First-principles data

According to rVV10, an ultrathin sheet of GeGaSbTe4 in R3m (2 layers) has a cleavage energy of 0.5 J m-2.
According to DFT (r2SCAN), YHg2Pb in P4/mmm has a magnetization M of 0.0 μ_B/atom.
At the DFT (r2SCAN) level, BaCaRh2H6 in P4/mmm shows a theoretical density of 6.00 g cm⁻³, an energy relative to competing phases of 44 meV atom⁻¹, a cohesive energy of the solid of 3.48 eV per atom and a N(E_F) of 0.18 per eV per atom.
According to HSE06@PBE, α-GaPO4 (+1.2% biaxial strain in the (0001) plane) has a calculated minimum vertical band gap of 6.871 eV. As measured, unstrained GaPO4 (P3121) has a band gap of 7.1 eV.
According to DFT-PBEsol, cubic Laves phase CaPd2 has an a of 7.607 Å, a theoretical density of 7.632 g cm⁻³ and an average nearest-neighbor distance of 2.844 Å. Experiment gives it a = 7.665 Å (C15 Cu2Mg type).
According to PET-OMat-S (machine-learned potential), Li2AuBi in Fm-3m has an average volume per atom of 19 A^3/atom. Measurements on Li2AuBi (F-43m) find a volume of 18.38 Å³/atom (diffraction).
At the LDA (charged gate) level, Cl|Si1Ge3|H at +0.5% strain with 4×10¹² electrons per cm² shows a Stark-induced change in the band gap of -37 meV, an applied gate voltage of -0.308 V and a gate-stack CET of 2.16 nm.
At the BLYP level, the point defect F_O (next to 3 Mn) in Mn3BiO8 in R-3m (1 in 16) (remark: doubtful: the moment doesn't fit the electron count, so bands are partly filled on this k-mesh) shows a net spin magnetisation per cell of 16.8 μ_B and a largest atomic spin magnetic moment of 2.621 μ_B.
At the DFT (r2SCAN) level, HfTiZnB2 in Amm2 shows a r2SCAN electron-phonon resistivity at 300 K in the lowest-resistivity direction of 11.98 uOhm cm, a r2SCAN electrical resistivity anisotropy ratio (max/min) of 1.45, a r2SCAN electron-phonon resistivity at 77 K in the Ziman approximation of 1.29 uOhm cm, a temperature coefficient of resistivity (TCR) due to electron-phonon scattering at 300 K of 0.45 % per K, an electron transport lifetime τ_tr at 300 K (Drude model, r2SCAN) of 25.7 fs and a ħω_p (r²SCAN) of 3.73 eV.
According to DFT-PBEsol, half-Heusler TiCoSb in F-43m (at 4 GPa) has a lowest Γ-point phonon frequency excluding acoustic modes (imaginary reported as negative) of 248.2 cm⁻¹, an isotropic average of the lattice thermal conductivity tensor at 300 K of 28.38 W/mK and a mean κ_lat of the monoisotopic crystal at T = 300 K of 29.08 W/mK. Experimentally, TiCoSb (F-43m) at ambient pressure has a thermal conductivity of 24 W/(m K) (polycrystal, 300 K, measured total).
According to PET-OMAD-S (machine-learned potential), wurtzite AlN (at 20 GPa) has a bulk modulus K of 272 GPa. In the lab, AlN (P63mc) at ambient pressure shows a bulk modulus of 201 GPa.
According to DFT (r2SCAN), LaIrSi in I41md has a calculated E_g of 0.0 eV. In experiments on LaIrSi (P213), the band gap is 0 eV (a metal, no gap).
According to r2SCAN+rVV10, Rb3Mo2I3Br6 in Cm has a calculated E_g of 2.1 eV.
According to DFT-PBE, HfP in Fm-3m has a heat of formation of -1.2 eV per atom.
At the hybrid DFT (HSE06) level, Pr2MgO4 in Cmce (remark: 4f levels left out) shows a calculated E_g of 4.8 eV.
At the PBEsol+DMFT at 600 K with a fixed double counting, paramagnetic level, V3AuN in Pm-3m (double counting: fixed, kelvin: 600) shows a paramagnetic DMFT band gap of 0.0 eV, a DFT+DMFT mass enhancement factor of 1.5, a Sommerfeld parameter γ per f.u. in dynamical mean-field theory (DMFT) of 23.8 mJ/(mol K²), a largest long-lived local moment along one axis in paramagnetic DMFT of 0.5 μ_B and a largest DMFT instantaneous on-site magnetic moment (z component) of 1.91 μ_B.